1. Ba₃V₂Se₈ (barium vanadium selenide) (R3̄m, No. 166): HSE06 with spin–orbit coupling a-axis Seebeck coefficient αa (undoped, T = 900 K) 728 uV/K
2. tin(II) tungstate (SnWO₄) (Ama2, No. 40): r2SCANh (remark: without LO-TO splitting) maximum zone-center phonon frequency (no LO-TO splitting) 916 cm⁻¹; vs experiment: SnWO4 (Pnna): highest zone-centre phonon 778 cm⁻¹ (powder, micro-Raman spectroscopy)
3. IrSe₂Br₁₂ (C2/m, No. 12): r2SCAN+rVV10 ⟨q_Bader⟩(Ir) 0.83 e, ⟨q_Bader⟩(Se) 0.84 e, ⟨q_Bader⟩(Br) -0.21 e
4. BaGe2Te3 (P-3m1): r2SCAN lowest zone-center optical phonon frequency (negative if imaginary) -74.24 cm⁻¹
5. LiCuV4O12 (C2): r2SCAN electron occupation of the 3d subshell per copper atom 8.8, copper 3d band centre (filled states only, valence band top at zero) -3.60 eV, electron occupation of the 3d subshell per vanadium atom 2.9, vanadium 3d band centre (filled states only, valence band top at zero) -3.23 eV, electron occupation of the 2p subshell per oxygen atom 4.8, oxygen 2p band centre (filled states only, valence band top at zero) -2.28 eV
6. monoclinic copper difluoride (P2₁/c, No. 14): r2SCAN+D4 (remark: in its own antiferromagnetic order) magnetization M 0.00 μB/atom
7. Ag₅F (silver fluoride) (Cm, No. 8): r2SCAN optical reflectivity R at 450 nm 45 %, optical reflectivity R at 550 nm 56 %, optical reflectivity R at 633 nm 70 %, optical reflectivity R at 650 nm 71 %
8. Pm-U-Sn compound PmUSn₃ (Cmmm, No. 65): r2SCAN (remark: 4f moments left out) magnetization M 0.00 μB/atom
9. hexagonal rhenium diboride, elements: metals: r2SCAN energy cost of the most favourable interchange of two atoms of different species 6.22 eV
10. NaCmI₄ (P1̄, No. 2): r2SCAN+rVV10 volume per atom 37.6 Å³/atom
11. Ca₂SbAs₂ (P4/mbm, No. 127), 121Sb Mössbauer spectrum: r2SCAN+rVV10 Sb isomer shift relative to InSb -3.51 mm/s, Sb Mössbauer quadrupole coupling constant e²qQ 12.26 mm/s, antimony electric field gradient (Vzz) -28.0 ×10²¹ V/m², EFG asymmetry parameter η at the Sb site 0.00
12. Ba-In-Sn compound BaInSn₂ (Pnma, No. 62): r2SCAN DOS(EF) 0.35 per eV per atom
13. Na3InV2O8 (C2/m): r2SCAN with spin–orbit coupling spin-splitting energy ΔE (VB) 0.00 meV, valence-band spin-splitting coefficient α 0.00 eV Å, conduction-band spin splitting Δc 0.00 meV, spin-splitting coefficient αCB 0.00 eV Å
14. Zn₂Cr₂O₇ (zinc chromium oxide) (C2/c, No. 15): r2SCAN+U saturation magnetization 0.17 T, spin polarization at EF 100 %
15. Sr₂K₃TlO₄ (strontium potassium thallium oxide) (Cm, No. 8): rVV10 transverse sound velocity vt of the polycrystalline aggregate 1.770 km/s, Debye temperature from elastic constants 210.8 K
16. ScAgCr₂O₈ (scandium silver chromium oxide) (I4̄m2, No. 119): r2SCAN calculated max. energy gap near EF 0.816 eV, calculated HOMO-LUMO energy gap ΔEHL 0.816 eV